| Crystal | Space group | System | Functional | Remark | Result | lab value |
|---|---|---|---|---|---|---|
| Ru2FeSn | Fm-3m | +2.4% biaxial strain in the (001) plane, other dimensions held | LDA | - | density of states within about 0.2 eV of the Fermi level 0.819 states/eV per atom; mean Fermi velocity 2.979 10⁵ m/s; spin polarisation near the Fermi level 43.48 %; largest spin moment on one atom 3.023 μB | Ru2FeSn (Fm-3m): ordered moment 3.16 μB (for Fe, at 15 K, by neutron diffraction, on a powder) |
| TiSnS2Se2 | P2/m | free-standing 2D crystal, 1L nanosheet | r²SCAN+rVV10 | - | density of states within about 0.2 eV of the Fermi level 0.167 states/eV per atom | - |
| TiTa2VC4 | P4/mmm | - | PBE | - | density of states within about 0.2 eV of the Fermi level 0.413 states/eV per atom | - |
| V3NbN4 | Pm-3m | - | PBEsol | - | density of states within about 0.2 eV of the Fermi level 0.816 states/eV per atom | - |
| Ru2Pt | Immm | (001) surface, 12.4 Å film | LDA | - | density of states within about 0.2 eV of the Fermi level 1.472 states/eV per atom | - |
| Ag (silver) | - | pressure: 1.5 GPa | AM05 | doubtful | density of states within about 0.2 eV of the Fermi level 0.261 states/eV per atom | - |
| rock-salt ScSb | Fm-3m | at 3 GPa | r2SCAN | - | density of states within about 0.2 eV of the Fermi level 0.147 states/eV per atom; Drude plasma energy (mean over directions) 2.841 eV; resistivity times mean free path, ρλ (mean over directions) 44.58 10⁻¹⁶ Ω m² | - |
| CSi5 | I-4m2 | - | LDA | doubtful | density of states within about 0.2 eV of the Fermi level 0.050 states/eV per atom | - |
| delta-tungsten mononitride | - | - | PBEsol | - | density of states within about 0.2 eV of the Fermi level 0.489 states/eV per atom; mean Fermi velocity 7.361 10⁵ m/s; Drude plasma energy (mean over directions) 8.543 eV; Drude plasma energy (in the basal plane) 8.312 eV; Drude plasma energy (along c) 8.987 eV; resistivity times mean free path, ρλ (mean over directions) 5.183 10⁻¹⁶ Ω m² | - |
| NaSn | P4/mmm | - | PBEsol | doubtful: the k-mesh, or the interpolation on it, may be too coarse | density of states within about 0.2 eV of the Fermi level 0.444 states/eV per atom | - |
| CdSe (cadmium selenide) | Fm-3m | - | revTPSS | - | density of states within about 0.2 eV of the Fermi level 0.270 states/eV per atom; mean Fermi velocity 3.494 10⁵ m/s; energy relative to the wurtzite structure 55.72 meV/atom | - |
| Al (aluminum) | - | ε = +1% along [110], all other strain components zero | RPBE | - | density of states within about 0.2 eV of the Fermi level 0.396 states/eV per atom; mean Fermi velocity 14.93 10⁵ m/s; Drude plasma energy (mean over directions) 12.38 eV; resistivity times mean free path, ρλ (mean over directions) 5.068 10⁻¹⁶ Ω m²; energy relative to the unstrained cell 0.838 meV/atom; uniaxial stress, positive in tension 1.436 GPa | unstrained Al (Fm-3m): plasma energy 15.2 eV (from fit of measured dielectric function to free-electron model, optical), product of resistivity and mean free path 7.6 10⁻¹⁶ Ω m² (single crystal, by Fuchs' model, residual resistivity against thickness) |
| CaNiBN | P4/nmm | - | PBE | - | density of states within about 0.2 eV of the Fermi level 0.157 states/eV per atom | - |
| rocksalt hafnium nitride | Fm-3m | (001) slab, 11.2 Å thick film | PBE | - | density of states within about 0.2 eV of the Fermi level 0.321 states/eV per atom | - |
| SrAl2Ge2 | P-3m1 | - | PBE | - | density of states within about 0.2 eV of the Fermi level 0.114 states/eV per atom | - |
| PtNiSe2 | - | free-standing 2D crystal, double layer, interlayer rotation 180°, Se at the Pt top site | optB88-vdW | - | density of states within about 0.2 eV of the Fermi level 0.616 states/eV per atom | - |
| TaTiGe2Si2 | F222 | - | r2SCAN | - | density of states within about 0.2 eV of the Fermi level 0.268 states/eV per atom; shear modulus (Hill average) 116.6 GPa; Young's modulus (Hill average) 279.5 GPa; Drude plasma energy (mean over directions) 4.305 eV; resistivity times mean free path, ρλ (mean over directions) 20.34 10⁻¹⁶ Ω m²; Poisson's ratio (Hill average) 0.199 | - |
| In (indium) | I4/mmm | +1.2% axial strain in the [100] direction | LDA | - | density of states within about 0.2 eV of the Fermi level 0.428 states/eV per atom; mean Fermi velocity 15.46 10⁵ m/s; Drude plasma energy (mean over directions) 11.04 eV; resistivity times mean free path, ρλ (mean over directions) 6.735 10⁻¹⁶ Ω m² | unstrained In (I4/mmm): plasma energy 10.9 eV (unrestricted Drude plus two-Lorentz fit) |
| Ga | Cmce | +1.8% shear strain between [010] and [001] | PBE | - | density of states within about 0.2 eV of the Fermi level 0.225 states/eV per atom; mean Fermi velocity 7.445 10⁵ m/s; energy relative to the unstrained cell 0.686 meV/atom; shear stress 0.593 GPa | - |
| Ag2CuSn | I-4m2 | - | PBE+D3 | - | density of states within about 0.2 eV of the Fermi level 0.252 states/eV per atom | - |
| AuCuSn2 | Imm2 | (010) slab, 10.7 Å thick film | PW91 | - | density of states within about 0.2 eV of the Fermi level 0.516 states/eV per atom | - |
| LaPt2B2C (lanthanum platinum borocarbide) | I4/mmm | - | PBEsol | - | density of states within about 0.2 eV of the Fermi level 0.353 states/eV per atom; Drude plasma energy (mean over directions) 4.897 eV; Drude plasma energy (in the basal plane) 4.716 eV; Drude plasma energy (along c) 5.239 eV; resistivity times mean free path, ρλ (mean over directions) 12.44 10⁻¹⁶ Ω m²; resistivity times mean free path, ρλ (in the basal plane) 13.52 10⁻¹⁶ Ω m² | - |
| A15 V3Ge | Pm-3n | - | LAK | - | density of states within about 0.2 eV of the Fermi level 1.209 states/eV per atom | - |
| α-zirconium | - | pressure: 3 GPa | r2SCAN | - | density of states within about 0.2 eV of the Fermi level 0.825 states/eV per atom; mean Fermi velocity 3.847 10⁵ m/s | - |
| rock-salt HfC | Fm-3m | at 16 GPa | PBE | - | density of states within about 0.2 eV of the Fermi level 0.136 states/eV per atom | - |
| MoTaW2 | P4mm | - | r2SCAN | - | density of states within about 0.2 eV of the Fermi level 0.395 states/eV per atom; mean Fermi velocity 7.625 10⁵ m/s; shear modulus (Hill average) 125.3 GPa; Young's modulus (Hill average) 326.9 GPa; elastic constant C11 482.8 GPa; elastic constant C12 178.3 GPa | - |
| D022 titanium trialuminide | - | - | PBE | - | density of states within about 0.2 eV of the Fermi level 0.440 states/eV per atom; mean Fermi velocity 4.593 10⁵ m/s | - |
| B20 PtGa | - | lattice fixed to that of PtAl | PBE | - | density of states within about 0.2 eV of the Fermi level 0.201 states/eV per atom | - |
| WC-type tantalum carbide | - | - | r2SCAN | - | density of states within about 0.2 eV of the Fermi level 0.788 states/eV per atom; mean Fermi velocity 3.804 10⁵ m/s | - |
| AgAuSn | R3m | - | r²SCAN+SOC | - | density of states within about 0.2 eV of the Fermi level 0.311 states/eV per atom; mean Fermi velocity 9.181 10⁵ m/s | - |
| NiRu | P4/mmm | - | AM05 | - | density of states within about 0.2 eV of the Fermi level 1.348 states/eV per atom; mean Fermi velocity 3.703 10⁵ m/s; Drude plasma energy (mean over directions) 7.557 eV; Drude plasma energy (in the basal plane) 7.764 eV; Drude plasma energy (along c) 7.123 eV; resistivity times mean free path, ρλ (mean over directions) 4.338 10⁻¹⁶ Ω m² | - |
| blue gold (AuIn2) | - | +0.5% axial strain in the [001] direction | PBE+D3(BJ) | - | density of states within about 0.2 eV of the Fermi level 0.347 states/eV per atom; mean Fermi velocity 11.45 10⁵ m/s; energy relative to the unstrained cell 0.038 meV/atom; uniaxial stress, positive in tension 0.197 GPa | - |